RbGeBr3 in R3m was studied in an optimally tuned hybrid with spin-orbit coupling, where its theoretical band gap equals 1.75 eV. In the lab, RbGeBr3 (perovskite) shows a band gap of 2.74 eV.
C15 ZrW2 (-1% equibiaxial strain in (110)) was studied in MACE-MPA-0 (machine-learned potential), where its E_strained − E_unstrained equals 4.366 meV atom⁻¹ and its average in-plane normal stress (+ tensile, − compressive) equals -3.743 GPa.
Within HSE06, GeO2 in Pnma is found to have a formation enthalpy of -1.61 eV per atom. In experiments on GeO2 (amorphous), the formation enthalpy is -128.3 kcal/mol (298 K, glass).
Within PBE, Zr5Ti2Mo9Si2 in P3m1 is found to have a net magnetic moment μ of 0.00 Bohr magnetons per atom.
Within r2SCAN, SrPdZn in Pnma is found to have a density of 6.46 g/cm³, a crystal binding energy relative to isolated atoms of 3.02 eV per atom and an electronic DOS g(EF) of 0.37 per eV per atom.
ZrTe2 in C2/m was studied in WC, where its theoretical band gap equals 0.00 eV.
Within PBEsol, rhombohedral LaAlO3 in R-3c (at 8 GPa) is found to have a minimum optical phonon frequency ω_min at the Γ point (imaginary modes negative) of 27.32 cm-1, an average κL at 300 K of 9.918 W/(m K), a κL (⊥ c, 300 K) of 9.234 W/(m K), a c-axis phonon thermal conductivity κph at T = 300 K of 11.29 W/(m K) and a direction-averaged lattice contribution to the thermal conductivity at 300 K with every element isotopically pure of 9.930 W/(m K). As measured, LaAlO3 (R-3c) at ambient pressure has a thermal conductivity of 9 W/(m K) (295 K).
Within HSE06@PBE, wurtzite MgSe (at 4.5 gigapascals) is found to have a theoretical band gap of 3.91 eV. As measured, MgSe (zinc blende, F-43m) at ambient pressure has a band gap of 4.05 eV (300 K).
La2MgRhO6 in P2_1/c was studied in PBE, where its density equals 6.60 g/cm³, its energy relative to the most stable decomposition products equals -30 meV atom⁻¹, its crystal binding energy relative to isolated atoms equals 5.96 eV per atom and its electronic DOS g(EF) equals 0.62 per eV per atom.
HfZrCAs in P4/mmm was studied in PBEsol, where its cell volume per atom equals 16.1 Å^3/atom.
Within MEAM (force field), hexagonal close-packed Ti (at 12 gigapascals) (remark: without LO-TO splitting) is found to have a highest Γ-point phonon frequency of 302 cm-1.
KMnWF6 in Pmmm was studied in r2SCAN+U, where its cell volume per atom equals 16.2 Å^3/atom.